Simulation summary

## LaRuSn (P4/nmm, #129)
LAK results
N(E) within ~0.2 eV of E$_F$: 0.904 states/eV per atom

## Ruddlesden-Popper Sr2SnO4 (I4/mmm), interstitial Sr
r²SCAN with HSE06 band edges results
remark: further charges may be stable
double donor level (2+/+) above E$_v$: 4.46 eV
double donor level (2+/+) below E$_c$: 0.05 eV
donor level (+/0) above E$_v$: 4.50 eV
donor level (+/0) below E$_c$: 0.01 eV

## Cs3TlCo2Br8 (P-3m1)
r²SCAN+U+rVV10 results
energy above the convex hull: 53 meV/atom
mass density: 4.24 g/cc
ΔH$_f$ (incl. SOC): -1.283 eV/atom

## Ta$_8$Nb$_3$ (C2/m, #12)
r²SCAN results
C46: 1.0 GPa

## PtMo$_2$Se$_2$Te$_4$ (P-6m2, #187)
HSE12 results
computed energy band gap: 0.0 eV

## Er$_2$ScInO (P4/mmm, #123)
HSEsol results
remark: doubtful
volume per atom: 19 Å³/atom

## Ba$_3$Al$_2$MoO$_9$ (P-3m1, #164)
r²SCAN+D3(BJ)-ATM results
volume per atom: 12 Å³/atom

## Y$_2$MnO$_4$(AsO$_4$) (I-4m2, #119), evaluated at temperature T = 300 K
r²SCAN+U results
κ$_L$ ∥ a (within one 100 nm grain): 5.9 W/mK
κ$_L$ along b in a single 100 nm grain: 5.9 W/mK
κ$_L$ ∥ c (within one 100 nm grain): 9.3 W/mK

## Y$_6$SbP$_3$S$_2$ (C2/m, #12)
r²SCAN results
mean net atomic charge of Y from Bader analysis: 1.81 e
mean net atomic charge of Sb from Bader analysis: -1.73 e
mean net atomic charge of P from Bader analysis: -1.99 e
mean net atomic charge of S from Bader analysis: -1.56 e

## SrPd2S4 (P21/m)
r²SCAN shifted to the HSE06 gap results
n(589 nm) at 10° from c: 3.62
n$_b$(589 nm): 3.69
principal refractive index at 589 nm (28° from a): 3.89

## Ba$_6$Ag$_2$Zn (Fmmm, #69), (153)-oriented surface
r²SCAN results
surface energy: 0.4 J/m2

## Sr$_2$SnO$_2$SeS (Cm, #8)
r²SCAN+D3(BJ)-ATM results
remark: doubtful: it includes the strain energy of another functional's geometry
enthalpy of mixing ΔH$_{mix}$ from the C2/m end members Sr$_2$SnO$_2$S$_2$ and Sr$_2$SnO$_2$Se$_2$: 4.094 meV/atom

## BaGa2Sn2 (I4/mmm)
r²SCAN results
remark: metallic, and in good metals electrons carry most of the heat
Pugh's ductility index (B/G): 2.39
speed of longitudinal sound waves: 3.42 km s⁻¹
speed of sound (transverse waves): 1.77 km s⁻¹
Debye-averaged speed of sound: 1.98 km s⁻¹
T$_{Debye}$: 197 K
κ$_L$,min: 0.43 W/mK

## ZrGeTe (P4/nmm, #129)
HSE06 results
computed band gap with SOC: 0.00 eV
measured: band gap 0 eV (tetragonal ZrSiS-type (PbFCl-type), metallic, no gap)

## La$_2$MoN$_3$ (Immm, #71)
r²SCAN results
D(E$_F$): 0.45 per eV per atom

## Ti$_2$RhAuAl$_2$ (P-6m2, #187)
r²SCAN results
bulk modulus B: 150 GPa

## MgLaAgGe$_2$ (F222, #22)
OFR2 results
volume per atom: 21 Å³/atom

## LiBa$_4$Ga$_5$Se$_{12}$ (P-42$_1$c, #114), based on the r²SCAN-rVV10 crystal structure
G0W0@HSE06 results
computed energy band gap: 3.6 eV

## AlVSbO$_6$ (P4$_2$nm, #102)
r²SCAN+U results
phonon cut-off frequency ν$_{max}$: 821 1/cm
average phonon wavenumber: 440 1/cm
Debye temperature from the mean phonon frequency: 844 K
widest gap in the phonon density of states: 0 1/cm
vibrational energy at 0 K: 81.8 meV/atom
specific heat c$_v$ at 298 K: 0.522 kJ/(kg K)

## Y$_2$VPO$_8$ (I-4m2, #119)
DD-RSH-CAM results
computed direct band gap: 6.684 eV

## FrBi(SO$_4$)$_2$ (R-3, #148)
r²SCAN results
principal EFG component V$_{zz}$ at the S site: -2.86 ×10²¹ V/m²
electric field gradient asymmetry η at the sulfur nucleus: 0.00
magnitude of e²qQ/h at the S site: 4.80 MHz
highest S NQR frequency: 2.40 MHz

## Sc$_4$Se$_5$S (C2/m, #12), free carriers (electrons)
r²SCAN + spin-orbit coupling results
remark: The undoped crystal's own electrons and holes change the coefficient by 10 μV/K or more up to 10²⁰ per cm³ at 300 K, up to 10²⁰ at 600 K and up to 10²⁰ at 900 K, and the second set's often at heavier doping and lower temperature too. Those values hang on the overlap, and on giving electrons and holes the same relaxation time. r2SCAN can close a real gap. HSE06 gives these bands a gap of 0.40 eV
highest power factor normalised by the relaxation time at 300 K: 3.5 ×10¹⁰ W/(m K² s)
highest power factor normalised by the relaxation time at 600 K: 7.2 ×10¹⁰ W/(m K² s)
highest power factor normalised by the relaxation time at 900 K: 10 ×10¹⁰ W/(m K² s)

## La$_2$PtAl$_3$ (R-3m, #166)
r²SCAN results
ε$_1$ at 633 nm: -6.4
absorptive part ε$_2$ of the complex permittivity for 633 nm light: 23

## C$_8$H$_{16}$MnN$_6$O$_8$ (P2$_1$/c, #14)
r²SCAN+rVV10 shifted to the HSE06 gap results
n(589 nm) at 6° from c: 1.45
n$_b$(589 nm): 1.68
n(589 nm) nearly ⊥ bc: 1.81